Calculated properties

Task: estimate the r²SCAN+rVV10 result for PbV2O6 in P-3, no. 147.
Answer: calculated band gap 1.78 eV
In the lab, PbV2O6 (Pnma) shows a band gap of 2.6 eV.

Task: estimate the r²SCAN+rVV10 result for LiAgPdI6 in R3, no. 146.
Answer: volume 31.6 Å³/atom

Q: What does r²SCAN+rVV10 give for PbAs2O6 in P-31m, no. 162?
A: The volume is 12.6 Å³/atom.

Q: What does DFT (PBEsol) give for face-centered cubic Pd (+2.25% biaxial strain in (001), no Poisson relaxation)?
A: The resistivity times mean free path, ρλ (in the basal plane) is 4.142 10⁻¹⁶ Ω m², the resistivity times mean free path, ρλ (along c) is 4.191 10⁻¹⁶ Ω m², the energy relative to the unstrained cell is 18.82 meV/atom and the mean in-plane stress, positive in tension is 8.436 GPa.

Q: What does r²SCAN+U give for K13Fe4O17 in P-1 (remark: the magnetic order is undecided)?
A: The largest atomic moment is 2.32 μB, the magnetisation is 0.21 T and the lead of parallel spins over the best other order is 1 meV per magnetic atom.

Task: estimate the r2SCAN meta-GGA result for ScZr2CTe in Cmcm, no. 63.
Answer: share of sunlight that a flat surface absorbs 50 %, plasmonic quality −ε1/ε2 at 633 nm 0.00, reflectance at 633 nm 48 % and share of daylight that a film 10 nm thick passes 37 %

Task: estimate the an optimally tuned hybrid with spin-orbit coupling result for ZnWN2 in P63/mmc, no. 194.
Answer: calculated band gap 0.89 eV

Task: estimate the r2SCAN meta-GGA result for Rb4(O2)3 in Fdd2.
Answer: net magnetic moment 0.00 μB/atom

Task: estimate the r2SCAN meta-GGA result for fluorite-type PtSn2 (uniaxial strain ∥ [111]: -3%).
Answer: resistivity times mean free path, ρλ (in the basal plane) 14.04 10⁻¹⁶ Ω m², resistivity times mean free path, ρλ (along c) 15.32 10⁻¹⁶ Ω m², energy relative to the unstrained cell 5.877 meV/atom and uniaxial stress, positive in tension -2.874 GPa

Task: estimate the PBEsol, from the optical spectrum result for ScAlGe in Cmcm, no. 63 (wavelength: 250, thickness: 10).
Answer: plasma energy of the free electrons 3.93 eV

Q: What does DFT-LDA give for Li2CAs2 in I4/mmm, no. 139 (remark: doubtful)?
A: The mean electron effective mass is 0.26 m_e.

Q: What does PBE+D3(BJ) give for a sheet of BiSbSeTe2 in C2/m, no. 12 (1 ML)?
A: The cleavage energy is 0.44 J/m2.